First-principles data

| formula | symmetry | system | theory | remark | top optical phonon [cm-1] | observed |
|---|---|---|---|---|---|---|
| tetragonal GaZrSc | I4mm | - | HSE06 | without LO-TO splitting | 241 | - |
| AuSiP2 | P-4m2 | - | PBEsol | without LO-TO splitting | 482 | - |
| VMo4 | C2/m | - | PBEsol | without LO-TO splitting | 267 | - |
| orthorhombic TaAsSe | Immm | - | PET-MAD-S 1.6 (machine-learned potential) | without LO-TO splitting | 282 | - |
| FeAl | Imma | +2% biaxial strain in the (001) plane | PET-OMat-S (machine-learned potential) | without LO-TO splitting | 371 | - |
| monoclinic Li2PtO3 (lithium platinate) | C2/m | - | r2SCAN | without LO-TO splitting | 606 | - |
| trigonal LiAlS2 (lithium aluminum disulfide) | P3m1 | - | PBEsol | without LO-TO splitting | 467 | - |
| orthorhombic Cu3YBa2O6F | Pmmm | - | r2SCAN | has imaginary modes; without LO-TO splitting | 618 | - |
| hexagonal Ni3Fe3Sb2As | P-6 | - | PBEsol | not the ground state; without LO-TO splitting | 306 | - |
| monoclinic Mg2O5S | C2/m | - | r2SCAN | without LO-TO splitting | 1230 | - |
| tetragonal PdHf2 | I4/mmm | - | r2SCAN | without LO-TO splitting | 174 | - |
| orthorhombic Li2SiO3 (lithium metasilicate) | Cmc21 | - | HSE06 | without LO-TO splitting | 1039 | - |
| tetragonal BeMgGe2P4 | I-4 | biaxial ε_∥ = +1%, (110) plane | r2SCAN | without LO-TO splitting | 510 | - |
| monoclinic GaScCdSe2Te2 | C2 | - | MACE-MPA-0 (machine-learned potential) | without LO-TO splitting | 237 | - |
| rhombohedral Nb3NaCl8 | R-3m | - | r2SCAN | has imaginary modes; without LO-TO splitting | 373 | - |
| orthorhombic V2CaO5 | Pmmn | - | PBEsol+U | without LO-TO splitting | 929 | highest zone-centre phonon 956 cm⁻¹ (unpolarized infrared reflectivity) |
| hexagonal Y4CaSi3O13 | P63 | - | r2SCAN | without LO-TO splitting | 1049 | - |
| Ag4MnSe4 | I-42m | - | r2SCAN | has imaginary modes; without LO-TO splitting | 286 | - |
| rhombohedral Ga7P2As3Sb2 | R3m | - | PET-MAD-S 1.6 (machine-learned potential) | without LO-TO splitting | 355 | - |
| tetragonal RuCaSi2 | P4/mmm | - | SOGGA11 | without LO-TO splitting | 358 | - |
| trigonal WGaBiO6 | P312 | - | r2SCAN | without LO-TO splitting | 795 | - |
| 1T-palladium diselenide | - | pressure: 1 GPa | HSE06+D3(BJ) | without LO-TO splitting | 252 | PdSe2 (orthorhombic puckered pentagonal layered, Pbca) at ambient pressure: highest zone-centre phonon 271.5 cm⁻¹ (300 K, Raman) |
| Ca3BiAs | Pmmn | - | r2SCAN+rVV10 | without LO-TO splitting | 256 | - |
| Mg2V2O7 | P-1 | -2% biaxial strain in the (010) plane | PBEsol | without LO-TO splitting | 1035 | - |
| SrAuZnGa | R3m | - | MACE-MPA-0 (machine-learned potential) | without LO-TO splitting | 174 | - |
| monoclinic In3AsS3 | Cm | - | r2SCAN+D4 | without LO-TO splitting | 345 | - |
| orthorhombic Cd3BeTe4 | Amm2 | - | PBEsol | without LO-TO splitting | 405 | - |
| Ti2HfZrRh12 | I4/mmm | - | PET-OMat-S (machine-learned potential) | without LO-TO splitting | 216 | - |
| monoclinic Cu2Ba4O7 | P21/c | - | r2SCAN | without LO-TO splitting | 596 | - |
| monoclinic VIn2F6 | C2/m | - | PET-OMat-S (machine-learned potential) | without LO-TO splitting | 576 | - |
| monoclinic BiAg3Se4 | C2/m | - | r2SCAN | without LO-TO splitting | 191 | - |
| monoclinic CoSr2TeO6 | P21/c | - | r2SCAN+U | without LO-TO splitting | 724 | highest zone-centre phonon 753 cm⁻¹ (powder, 295 K, unpolarised Raman scattering) |